Calculated properties

compound	space group	system	measured	theory	remark	result
CrNbN	P4/nmm	-	-	r2SCAN meta-GGA	-	largest spin moment within a sphere 1.33 μB
NaYbP$_{2}$S$_{6}$	P$\bar{1}$	-	-	optB86b-vdW	-	magnetic moment 0.09 μB/atom
In$_{3}$SbTe$_{2}$	P$\bar{3}$m1	-	-	r2SCAN+rVV10	-	states at the Fermi level 0.25 per eV per atom
VRhPt$_{2}$	Amm2	-	-	r2SCAN meta-GGA	-	formation energy -0.48 eV/atom
YInS$_{3}$	Ama2	-	-	r2SCAN and r2SCAN+rVV10	-	static dielectric constant 9.7
WSnS$_{4}$	Pmmn	nanosheet, 2 layers thick	-	DFT-LDA	-	calculated band gap 0.00 eV
Cs2Li2TiO4	P-1	-	-	r2SCAN meta-GGA	-	magnetic moment 0.00 μB/atom
hexagonal MoP	-	-	band gap 0 eV (a metal, no gap)	GW (G0W0@PBEsol)	-	calculated band gap 0.00 eV
LaMn$_{2}$GeSi	I4mm	-	-	HSE06 hybrid DFT	-	calculated band gap 0.00 eV
LuScTiCo$_{3}$	C2/m	-	-	PBEsol+DMFT	-	calculated band gap 0.00 eV
MgIr$_{2}$B$_{2}$	I4/mmm	-	-	r2SCAN meta-GGA	-	nearest neighbours (B–B) 1.88 Å; nearest neighbours (Ir–B) 2.21 Å; nearest neighbours (Mg–Ir) 2.79 Å
Sr4Nb3O10(PO4)	P1	-	-	r2SCAN with spin–orbit coupling	-	valence spin splitting 0.00 meV; conduction spin splitting 3 meV; conduction spin splitting coefficient α 0.08 eV Å
MnSn2S3	Pnma	-	-	r2SCAN meta-GGA	-	mean field temperature 273 K; Curie Weiss temperature -304 K
HfNiSi	R$\bar{3}$m	-	-	r2SCAN meta-GGA	-	calculated smallest direct gap 0.375 eV
B$_{2}$AsSb	P$\bar{4}$m2	-	-	GGA-PBEsol	-	volume 15.7 Å³/atom
MnCuAu$_{2}$	Pmmn	-	-	r2SCAN meta-GGA	-	plasma frequency 7.16 eV; rms Fermi velocity 9.01 ×10⁵ m/s; resistivity times mean free path 9.45 ×10⁻¹⁶ Ω m²; lowest plasma frequency 6.73 eV; highest plasma frequency 7.63 eV; resistivity times mean free path along best axis 8.55 ×10⁻¹⁶ Ω m²
ZnS	P6$_{3}$mc	-	ZnS (phase not stated): hole mass 1.4 m_e (along c); ZnS (α, P63mc): hole mass 0.5 m_e (in the basal plane)	r2SCAN meta-GGA	-	hole mass (in the ab plane) 1.2 m_e; hole mass (along c) 1.6 m_e
Ba$_{2}$CdAsBi	Cmc2$_{1}$	(110) face, 18.3-Å-thick slab	-	HSE06 hybrid DFT	-	calculated band gap 0.79 eV
SmTiO$_{3}$	Pnma	-	-	r2SCAN+U	-	hole mass (along b) 7.1 m_e; hole mass (along c) 8.5 m_e; hole mass (along a) 12 m_e
Pa$_{3}$Sb$_{4}$	I$\bar{4}$3d	(100) face, terminated by a half layer of Pa over 2 Sb	-	r2SCAN+rVV10	-	tensile surface stress averaged over directions 0.7 N/m
Ge$_{2}$SbS$_{3}$	P2$_{1}$/m	at a temperature of 600 K	-	r2SCAN+rVV10	-	median free path (heat carriers) 5.2 nm; median speed (heat carriers) 1.9 km/s; median lifetime (heat carriers) 2.3 ps
Ir$_{3}$Ga$_{4}$	R$\bar{3}$m	-	-	r2SCAN meta-GGA	-	volume 15.1 Å³/atom
ZrPdP	Pnma	-	-	r2SCAN meta-GGA	-	nearest neighbours (Pd–P) 2.45 Å; nearest neighbours (Zr–P) 2.74 Å
Sr3GaN3	P63/m	-	-	r2SCAN+rVV10	-	shear modulus 43 GPa; Young's modulus 107 GPa
C$_{7}$H$_{6}$N$_{2}$S	P2$_{1}$/m	-	-	r2SCAN+rVV10	-	field gradient Vzz (N) -6.35 ×10²¹ V/m²; field gradient's asymmetry (N) 0.35; quadrupole coupling size (N) 3.14 MHz; highest NQR line (N) 2.63 MHz; field gradient Vzz (S) 21.8 ×10²¹ V/m²; field gradient's asymmetry (S) 0.33
Sr3Ga3Ge2SbO14	P321	-	-	r2SCAN meta-GGA	signs depend on the cell's orientation	Pockels coefficient (r11) 0.94 pm/V; Pockels coefficient (r41) 0.42 pm/V
NpCl$_{2}$F	Cm	-	-	r2SCAN+rVV10	-	magnetic moment 1.00 μB/atom
Ga7Sn	I4/mmm	-	-	r2SCAN meta-GGA	-	unscreened plasma energy of free electrons 11.23 eV; least unscreened plasma energy over polarisations 10.75 eV; lowest plasmon 13.55 eV; plasmonic quality −ε1/ε2 at 633 nm 2.5; sunlight absorbed by an opaque piece 9 %; daylight through a 10 nm film 8 %
MoB$_{2}$	P6$_{3}$/mmc	-	-	r2SCAN meta-GGA	-	states at the Fermi level 0.24 per eV per atom
C$_{3}$H$_{7}$NNiO$_{7}$	P2$_{1}$2$_{1}$2$_{1}$	-	-	r2SCAN+U+rVV10	-	field gradient Vzz (N) 8.67 ×10²¹ V/m²; field gradient's asymmetry (N) 0.16; quadrupole coupling size (N) 4.28 MHz; highest NQR line (N) 3.38 MHz; field gradient Vzz (Ni) -1.22 ×10²¹ V/m²; field gradient's asymmetry (Ni) 0.75
Mg$_{2}$Ir$_{3}$PdSi$_{4}$	P$\bar{4}$m2	-	-	r2SCAN meta-GGA	-	interband ε2 (3 eV) 9.4; interband ε2 (5 eV) 6.3
LaPdAgAl2	P4/nmm	-	-	r2SCAN meta-GGA	-	elastic constant (C11) 143 GPa; elastic constant (C12) 48.6 GPa; elastic constant (C13) 77.2 GPa; elastic constant (C33) 111 GPa; elastic constant (C44) 31.7 GPa; elastic constant (C66) 24.0 GPa